Computed values

According to a calculation of effective masses (r2SCAN on HSE06's structure, without spin-orbit coupling), Aurivillius-phase barium bismuth tantalate (space group #139) (remark: or more) has a largest principal effective mass of holes of 50 m_e.
According to r2SCAN+U, NiLi2Na2F6 (space group #162) has an opposite-spin valence band edge below the VBM of 0.13 eV and a spin splitting between the conduction band edges of 0.81 eV.
At the HSE06 + SOC level, holes in MgZrPt2Sb2 (space group I-42d) shows a 300 K Seebeck coefficient when doped to 1e+18 carriers per cubic centimeter of 314 uV/K, a 300 K Seebeck coefficient when doped to 1e+19 carriers per cubic centimeter of 152 uV/K and a 300 K Seebeck coefficient when doped to 1e+20 carriers per cubic centimeter of 75 uV/K.
According to r²SCAN, Al2Ga4HgAgY2 (space group #21) has an electronic density of states near the Fermi level (within about 0.4 eV) of 0.257 states/eV per atom, a highest Γ-point phonon frequency of the simulation cell of 298.1 cm^-1 and a mixing energy relative to YAgGa2Al and YHgGa2Al in the I-4m2 structure of -11.20 meV per atom.
In the lab, unstrained MgSO4 (phase not stated) shows a refractive index of 1.58 (powder, filler pigment). According to HSE06+BSE, magnesium sulfate (MgSO4) (space group #82) ([001] axis strained by +1%, remaining dimensions unchanged) has a lowest direct exciton binding energy of 2.030 eV and a n(589 nm) with excitonic effects of 1.490.
At the r²SCAN level, Al3In2RhLa3 (space group #189) shows a bulk modulus of 66 GPa.
According to DD-r2SCANH, Zn2SrTeO6 (space group #148) has a computed lowest direct band-gap energy E_dir of 5.926 eV.
Experiment gives AuTi (Pmma) an ordered moment of 0.15 μB (for Ti, at 2 K, by neutron diffraction, on a polycrystal). According to v2-sregTM, B19 AuTi martensite has an electronic density of states near the Fermi level (within about 0.4 eV) of 0.865 states/eV per atom, a near-EF spin polarization of 21.79 % and a maximum local spin moment of 0.758 μB.
At the r2SCAN+rVV10 level, cubic NaBr (110)/rhombohedral RbHoSe2 (10-14), lattice match 3 shows a work per unit area to separate the interface into two free surfaces of 0.470 J m-2, a shortest nearest-neighbor distance across the interface of 2.93 Å and an interface dipole Δ of 0.0481 eV.
According to HSE, p-type carriers in DySI (space group #59) has a maximum PF/τ at 300 K of 13 ×10¹⁰ W/(m K² s), a maximum PF/τ at 600 K of 30 ×10¹⁰ W/(m K² s) and a maximum PF/τ at 900 K of 46 ×10¹⁰ W/(m K² s).
According to r²SCAN, CuZnGaSe3 (space group Cm) (at 600 K) has a frequency at 50% cumulative lattice thermal conductivity for 100 nm grains of 47 cm^-1 and a frequency at 90% cumulative lattice thermal conductivity for 100 nm grains of 101 cm^-1.
According to r2SCAN+rVV10, tetragonal Nb5Te4 (110)/chalcopyrite AgGaTe2 (110) has a shortest nearest-neighbor distance across the interface of 2.77 Å and an interface dipole Δ of -1.09 eV.
At the r²SCAN level, ZnPd2 (space group #62) shows a F_vib including zero-point energy at 50 K of 26 meV per atom, a F_vib including zero-point energy at 100 K of 22 meV per atom, a F_vib including zero-point energy at 200 K of 1 meV per atom, a F_vib including zero-point energy at 298 K of -32 meV per atom, a F_vib including zero-point energy at 600 K of -175 meV per atom and a F_vib including zero-point energy at 1000 K of -425 meV per atom.
At the r²SCAN level, EuLiP3O9 (space group #2) shows an E_hull of 21 meV per atom, a cohesion energy of 5.43 eV atom⁻¹ and a density ρ of 3.76 g/cm3.
According to r²SCAN, SnMn (space group #191) has a Vzz(Mn) of 4.96 ×10²¹ V/m², a quadrupole asymmetry parameter for manganese of 0.87, a Mn quadrupolar coupling constant CQ (absolute value) of 39.5 MHz and a highest NQR transition frequency for Mn of 10.7 MHz.
According to r²SCAN, ordered Hf0.125Ti0.875N (space group #225) (T/K = 600) has a cubic-to-harmonic force ratio in percent at classical thermal displacements of 20 and a percentage contribution of four-phonon processes to the scattering of heat-carrying phonons of 17.
At the r²SCAN level, Zn2Ni3 (space group #43) shows a Vzz(Zn) of -1.38 ×10²¹ V/m², a quadrupole asymmetry parameter for zinc of 0.79, a Zn quadrupolar coupling constant CQ (absolute value) of 4.08 MHz and a highest NQR transition frequency for Zn of 1.12 MHz.
At the M06-SX level, 1T-SiTe2 (space group P-3m1) (+1.2% biaxial strain in the (0001) plane) shows a computed Eg of 0.00 eV.
At the HSE level, VIn2Te4 (space group #164) shows a computed lowest direct bandgap of 1.13 eV and a computed SOC-corrected band gap of 1.12 eV.
At the GGA-PBEsol level, AlB2As3 (space group #119) shows a min. optical phonon freq. at Γ (imag. as negative) of 100.2 cm^-1, an isotropic average of the lattice thermal conductivity tensor at 300 K of 80.51 W m⁻¹ K⁻¹, a κ_lat ⊥ c at 300 K of 93.40 W m⁻¹ K⁻¹ and an average lattice thermal conductivity of the isotopically pure crystal at 300 K of 81.99 W m⁻¹ K⁻¹.
According to r²SCAN, Zn2Pd2AgAu2 (space group #12) has a density ρ of 12.84 g/cm3, a mean distance to the closest neighbouring atom of 2.629 Å, a unit-cell parameter a of 11.08 Å, a unit-cell edge length b of 2.921 Å, a c-axis lattice parameter of 7.002 Å and a conventional unit cell angle β of 105.3 deg.
At the r2SCAN and HSE06 level, Ba3NbF10 (space group Cmcm) shows an ε_inf of 2.43, a phonon contribution to the static permittivity of 7.14, an index of refraction of 1.56, a Δn of 0.024, an electronic zero-frequency reflectivity R(0) of 0.048 and an electronic dipole polarizability of 16.9 Å³ per formula unit.
According to GGA-PBEsol, silica (SiO2) (space group #9) (applied [010]–[001] shear of +1.5%) has a strain energy of 0.262 meV per atom and a shear stress σs of 0.363 GPa.
At the r²SCAN level, Zr5TaSi4 (space group P4/m) shows a DOS(EF) of 0.58 per eV per atom.
According to r²SCAN, a (10-11) slab of Zr4O (space group #148) (outermost layer half a layer of O, subsurface Zr, Zr, Zr and O) has an E_surf of 2.01 J m-2.
At the HSE06+D3(BJ) level, titanium disulfide (TiS2) (space group #160) shows a min. optical phonon freq. at Γ (imag. as negative) of 158.8 cm^-1.
At the r²SCAN level, Mo5N4 (space group #31) (spin polarization neglected) shows a formation enthalpy of -0.46 eV atom⁻¹.
At the HSE level, ScAsTe (space group #62) shows a computed Eg of 0.51 eV.
According to r²SCAN, FeMnSi2 (space group #4) has a maximum local moment m_max of 1.99 μB, a μ_0M_s of 0.81 T and a ferromagnetic stabilization energy relative to the lowest competing magnetic order of 21 meV per magnetic atom.
At the rVV10 level, C2H6N10O2 (space group P-1) (at 3 GPa) (remark: doubtful: two programs disagree under rVV10) shows a directionally averaged hole effective mass (harmonic mean) of 2.680 m_e.
According to r2SCAN+rVV10 and r2SCAN, SnInF3 (space group #8) has a C46 of -8.0 GPa.
According to HSE, MgCd3Te4 (space group P3m1) (-1% uniaxial strain along [1-100]) has a computed lowest direct band-gap energy E_dir of 1.802 eV, a strain energy of 0.430 meV per atom and a uniaxial stress σ (positive in tension) of -0.389 GPa.